Simulation summary

formula	symmetry	method	remark	result	experiment
CoFeZrP2	I-4m2, No. 119	r2SCAN meta-GGA	-	elastic constant C11 337 GPa; elastic constant C12 78.8 GPa; elastic constant C13 145 GPa; elastic constant C33 326 GPa; elastic constant C44 107 GPa; elastic constant C66 99.3 GPa	-
Nb3Te4	P63/m, No. 176	r2SCAN meta-GGA	-	enthalpy of formation -0.56 eV per atom	-
manganese aluminum boride MAB phase	-	r2SCAN meta-GGA	-	average DOS within approximately ±0.4 eV of the Fermi level 0.390 states/eV per atom; degree of spin polarisation around EF 44.71 %; highest spin moment of any atom 0.533 μ_B	ordered moment 0.71 μB (for Mn, at 1.6 K, by neutron diffraction)
SiS2(100) with a Sb2Te(0001) overlayer	-	r2SCAN+rVV10	this method failed a lab check: work of separation	work of interfacial separation 0.14 J m-2	-